TiFeAs [#189] | r²SCAN | volume per atom: 13.9 Å³ per atom
PdTaF$_{6}$ [#225], pressure: 6 GPa | SOGGA | volume per atom: 17.4 Å³ per atom
Mg5MnPt6 [Immm] | HSE (remark: not the ground state) | volume per atom: 15.4 Å³ per atom
cubic Na$_{2}$S | r2SCAN, at 300 K with vibrations | volume per atom: 23.6 Å³ per atom [lab value: volume = 23.39 Å³/atom (diffraction)]
YGe [#63] | r²SCAN | volume per atom: 22.9 Å³ per atom
Na$_{3}$Tl$_{3}$FeO$_{8}$ [#12] | r²SCAN | volume per atom: 13.7 Å³ per atom
ScRh$_{3}$B$_{2}$ [#191] | PET-MAD-S 1.6 (machine-learned potential) | volume per atom: 12.5 Å³ per atom
Ni2CdPb [Fm-3m] | r2SCAN+rVV10 | volume per atom: 15.6 Å³ per atom
LaZrTa$_{3}$O$_{11}$ [#182] | r²SCAN | volume per atom: 13.5 Å³ per atom
Mo15S19 [P63/m] | r²SCAN | volume per atom: 20.8 Å³ per atom [lab value: volume = 20.46 Å³/atom (diffraction)]
V$_{4}$WCr$_{3}$N$_{4}$ [#38] | MACE-MPA-0 (machine-learned potential) | volume per atom: 10.2 Å³ per atom
CoZn$_{3}$ [#139] | r²SCAN | volume per atom: 12.6 Å³ per atom
BaAg$_{6}$As$_{2}$ [#123] | r²SCAN | volume per atom: 21.1 Å³ per atom
Rh$_{2}$InTe [#14] | r²SCAN | volume per atom: 18.9 Å³ per atom
TaCu$_{4}$Au$_{5}$ [#123] | r²SCAN | volume per atom: 15.1 Å³ per atom
HfCuSi [#194] | r²SCAN | volume per atom: 15.2 Å³ per atom
Ca$_{0.1}$Sr$_{0.9}$MoO$_{4}$ [#88], random-alloy phase | r²SCAN | volume per atom: 14.5 Å³ per atom
Tl$_{3}$Nd$_{2}$PmSe$_{6}$ [#12] | r2SCAN+rVV10 | volume per atom: 30.2 Å³ per atom
Sc$_{3}$In$_{2}$ [#166] | r²SCAN | volume per atom: 22.9 Å³ per atom
CrSnSe$_{2}$ [#11] | r2SCAN+rVV10 | volume per atom: 23.3 Å³ per atom
ScAgIn$_{2}$ [#225] | HSE | volume per atom: 21.4 Å³ per atom
CsLiTlCl$_{3}$ [#11] | r2SCAN+rVV10 | volume per atom: 33.7 Å³ per atom
CsRbNaYCl$_{6}$ [#216] | GGA-PBEsol | volume per atom: 29.9 Å³ per atom
YInO$_{3}$ [#62], pressure: 6 GPa | r2SCAN-L | volume per atom: 12.6 Å³ per atom [lab value: YInO3 (P63cm) at ambient pressure: volume = 13.86 Å³/atom (diffraction)]